Simulation summary

Task: estimate the r2SCAN result for W2RhIr in Pmmm.
Answer: energy above the convex hull 19 meV per atom, crystal binding energy relative to isolated atoms 7.36 eV per atom, DOS(EF) 0.41 per eV per atom, γ_bare 3.84 mJ/(mol K²), density 18.64 g/cm3 and ΔEf with SOC -0.221 eV per atom

Task: estimate the r2SCAN result for La2Ag3AuAl4 in P-4m2.
Answer: energy above the convex hull 44 meV per atom, crystal binding energy relative to isolated atoms 3.91 eV per atom, DOS(EF) 0.60 per eV per atom, γ_bare 14.1 mJ/(mol K²), density 7.10 g/cm3 and ΔEf with SOC -0.490 eV per atom

Q: What does r2SCAN+rVV10 give for Tl6TaCl12 in R-3?
A: The energy above the convex hull is 106 meV per atom, the crystal binding energy relative to isolated atoms is 3.26 eV per atom, the DOS(EF) is 0.58 per eV per atom, the γ_bare is 26.2 mJ/(mol K²), the density is 5.26 g/cm3 and the ΔEf with SOC is -1.199 eV per atom.

Experiment gives FeS (P4/nmm) a Sommerfeld coefficient of 3.8 mJ/(mol K²) (from 0.4 to 15 K, from the heat capacity, on crystals).
Q: What does PBEsol+DMFT give for iron(II) sulfide (FeS) in P-6m2 (remark: not the ground state)?
A: The Sommerfeld coefficient γ is 45.68 mJ/(mol K²).

Q: What does r2SCAN give for Au3In (Au → Fe substitution at 4 of 18 Au sites) (remark: it fails the test of stability)?
A: The ΔV/V on formation from the elements is -4.36 %, the formation enthalpy is -0.0576 eV/atom and the energy above competing phases is 0.084 eV/atom.

Task: estimate the PBEsol+DMFT result for NiPdCu4Zn6 in I4/mmm.
Answer: Sommerfeld coefficient γ 9.58 mJ/(mol K²)

Task: estimate the r2SCAN result for Ni12IrZn3 in P4/mmm.
Answer: energy above the convex hull 15 meV per atom, crystal binding energy relative to isolated atoms 4.29 eV per atom, DOS(EF) 0.78 per eV per atom, γ_bare 29.3 mJ/(mol K²), density 10.17 g/cm3 and ΔEf with SOC -0.086 eV per atom

Task: estimate the r2SCAN result for tetragonal perovskite TiSnO3 in P4mm.
Answer: CV at 50 K 22.5 J/(mol K), CV at 100 K 49.0 J/(mol K), CV at 200 K 83.5 J/(mol K), CV at 298 K 100.0 J/(mol K), CV at 600 K 117.0 J/(mol K) and CV at 1000 K 121.5 J/(mol K)

Task: estimate the r2SCAN result for CaIrPdSi2 in I-4m2.
Answer: energy above the convex hull 44 meV per atom, crystal binding energy relative to isolated atoms 5.40 eV per atom, DOS(EF) 0.54 per eV per atom, γ_bare 6.30 mJ/(mol K²), density 7.74 g/cm3 and ΔEf with SOC -0.867 eV per atom

Task: estimate the r2SCAN result for Ca7Zr3 metallic glass (remark: a learned potential made the glass; the alloy has partly unmixed).
Answer: phonon entropy at 300 K 5.09 k_B per atom and zero point energy EZP 21.8 meV per atom

Q: What does r2SCAN give for TaMoCo4 in P-3m1?
A: The energy above the convex hull is 61 meV per atom, the crystal binding energy relative to isolated atoms is 5.43 eV per atom, the DOS(EF) is 0.97 per eV per atom, the γ_bare is 13.74 mJ/(mol K²), the density is 11.28 g/cm3 and the ΔEf with SOC is -0.021 eV per atom.

Q: What does r2SCAN give for LaY2Al in Amm2?
A: The energy above the convex hull is 53 meV per atom, the crystal binding energy relative to isolated atoms is 4.14 eV per atom, the DOS(EF) is 1.05 per eV per atom, the γ_bare is 9.88 mJ/(mol K²) and the density is 5.00 g/cm3.

Task: estimate the PBEsol+DMFT result for Nb2ZnC in P63/mmc.
Answer: Sommerfeld coefficient γ 3.032 mJ/(mol K²)

Task: estimate the r2SCAN result for Y2AgIn in P4/mmm.
Answer: energy above the convex hull 25 meV per atom, crystal binding energy relative to isolated atoms 3.85 eV per atom, DOS(EF) 0.74 per eV per atom, γ_bare 7.00 mJ/(mol K²) and density 6.54 g/cm3

Task: estimate the PBEsol+DMFT result for Mg2CoSn in P63/mmc.
Answer: Sommerfeld coefficient γ 7.344 mJ/(mol K²)

Q: What does r2SCAN give for Ca4RhBi in C2/c?
A: The energy above the convex hull is 41 meV per atom, the crystal binding energy relative to isolated atoms is 3.29 eV per atom, the DOS(EF) is 0.38 per eV per atom, the γ_bare is 5.34 mJ/(mol K²), the density is 4.20 g/cm3 and the ΔEf with SOC is -0.598 eV per atom.

Q: What does r2SCAN give for Hf4Fe3Pd in Pmmm?
A: The energy above the convex hull is 88 meV per atom, the crystal binding energy relative to isolated atoms is 5.69 eV per atom, the DOS(EF) is 0.54 per eV per atom, the γ_bare is 10.08 mJ/(mol K²), the density is 12.53 g/cm3 and the ΔEf with SOC is -0.260 eV per atom.

Task: estimate the r2SCAN result for Y3NiAl3Ge2 in P-62m.
Answer: energy above the convex hull 0.0 meV per atom, crystal binding energy relative to isolated atoms 4.76 eV per atom, DOS(EF) 0.46 per eV per atom, γ_bare 9.81 mJ/(mol K²) and density 5.28 g/cm3

Task: estimate the PBEsol+DMFT result for CoCuAs in F-43m.
Answer: Sommerfeld coefficient γ 10.521 mJ/(mol K²)

Task: estimate the PBEsol+DMFT at 600 K with a fixed double counting result for Ti4Fe3CoSb4 in P-43m (double counting: fixed, bands: pbesol, kelvin: 600).
Answer: percentage of magnetic-ion-derived states at the poorer edge of the DMFT gap Eg, reported as 0 if Eg is zero or set by a wide band 0.00 % and electronic heat capacity coefficient by DMFT 102 mJ/(mol K²)

Task: estimate the r2SCAN result for AgSe3 in I4/mmm.
Answer: energy above the convex hull 102 meV per atom, crystal binding energy relative to isolated atoms 2.58 eV per atom, DOS(EF) 0.45 per eV per atom, γ_bare 4.24 mJ/(mol K²) and density 6.74 g/cm3

Task: estimate the r2SCAN result for ordered W0.5Mo0.5 in P4/nmm.
Answer: energy above the convex hull 7 meV per atom, crystal binding energy relative to isolated atoms 6.80 eV per atom, DOS(EF) 0.47 per eV per atom, γ_bare 1.11 mJ/(mol K²), density 14.73 g/cm3 and ΔEf with SOC 0.007 eV per atom

Q: What does r2SCAN give for Sc6PtAl5 in Cmmm?
A: The energy above the convex hull is 57 meV per atom, the crystal binding energy relative to isolated atoms is 4.57 eV per atom, the DOS(EF) is 0.54 per eV per atom, the γ_bare is 15.4 mJ/(mol K²), the density is 4.37 g/cm3 and the ΔEf with SOC is -0.585 eV per atom.

Task: estimate the a learned potential, harmonic, on a structure that the potential relaxed and DFT didn't result for Ga8Sb7As in F-43m.
Answer: upper-to-lower edge frequency ratio of the lowest phonon band gap (machine-learning potential, 1 if no gap) 1.07, MLIP zero-point energy E_ZPE 28.3 meV per atom and MLIP vibrational entropy S_vib at 298 K 592 J/(mol K)